{"compound": "ordered YAs₀.₂₅P₀.₇₅", "space_group": "Pm-3m", "method": "PET-OMAD-S (machine-learned potential)", "direction-averaged CLTE at room temperature [ppm/K]": 13.38, "Grüneisen constant γ at room temperature": 1.870, "constant-pressure heat capacity (Cp) at room temperature [J/(mol K)]": 47.24, "standard entropy at 298.15 K [J/(mol K)]": 59.36}
{"compound": "rock-salt ZrN", "space_group": "Fm-3m", "method": "PET-OMAD-S (machine-learned potential)", "direction-averaged CLTE at room temperature [ppm/K]": 6.818, "Grüneisen constant γ at room temperature": 1.773, "constant-pressure heat capacity (Cp) at room temperature [J/(mol K)]": 39.70, "standard entropy at 298.15 K [J/(mol K)]": 38.60, "measured": "linear thermal expansion coefficient = 7.2 10⁻⁶/K (mean), heat capacity = 42 J/(mol K) (cubic), standard entropy = 9.29 cal/(mol K) (298 K, S298 - S0, without zero-point entropy)"}
{"compound": "niobium tin antimonide Nb₆SnSb", "space_group": "Pm-3", "method": "PBEsol", "direction-averaged CLTE at room temperature [ppm/K]": 7.052, "Grüneisen constant γ at room temperature": 1.736, "constant-pressure heat capacity (Cp) at room temperature [J/(mol K)]": 196.16, "standard entropy at 298.15 K [J/(mol K)]": 265.44}
{"compound": "In₄As₃N", "space_group": "P-43m", "method": "PBEsol", "direction-averaged CLTE at room temperature [ppm/K]": 4.719, "Grüneisen constant γ at room temperature": 0.607, "constant-pressure heat capacity (Cp) at room temperature [J/(mol K)]": 186.00, "standard entropy at 298.15 K [J/(mol K)]": 292.48}
{"compound": "rutile GeO2", "space_group": "P42/mnm", "method": "PBEsol", "direction-averaged CLTE at room temperature [ppm/K]": 5.588, "Grüneisen constant γ at room temperature": 1.217, "constant-pressure heat capacity (Cp) at room temperature [J/(mol K)]": 52.38, "standard entropy at 298.15 K [J/(mol K)]": 42.42, "measured": "linear thermal expansion coefficient = 4.51 10⁻⁶/K (tetragonal, 300 K, directional average), Grüneisen parameter = 1.166 (rutile, 293 K, thermal, from Hill average bulk modulus, ultrasonic pulse), heat capacity = 50.166 J/(mol K) (crII, 298.15 K), standard entropy = 9.5 cal/(mol K) (tetragonal, 298 K)"}
{"compound": "intermetallic YCd", "space_group": "Pm-3m", "method": "PET-OMAD-S (machine-learned potential)", "direction-averaged CLTE at room temperature [ppm/K]": 14.24, "Grüneisen constant γ at room temperature": 1.529, "constant-pressure heat capacity (Cp) at room temperature [J/(mol K)]": 49.84, "standard entropy at 298.15 K [J/(mol K)]": 91.64}
{"compound": "CsCl-type AlNi", "method": "PBEsol", "direction-averaged CLTE at room temperature [ppm/K]": 11.79, "Grüneisen constant γ at room temperature": 1.927, "constant-pressure heat capacity (Cp) at room temperature [J/(mol K)]": 45.88, "standard entropy at 298.15 K [J/(mol K)]": 51.02, "measured": "linear thermal expansion coefficient = 15.1 10⁻⁶/K (B2 (CsCl type)), heat capacity = 45.9 J/(mol K) (300 K), standard entropy = 54.1 J/(mol K) (cubic, 298 K)"}
{"compound": "zinc-blende BeS", "space_group": "F-43m", "method": "PBE", "direction-averaged CLTE at room temperature [ppm/K]": 6.366, "Grüneisen constant γ at room temperature": 0.850, "constant-pressure heat capacity (Cp) at room temperature [J/(mol K)]": 36.64, "standard entropy at 298.15 K [J/(mol K)]": 30.44, "measured": "heat capacity = 34 J/(mol K) (298 K), standard entropy = 34 J/(mol K) (298 K)"}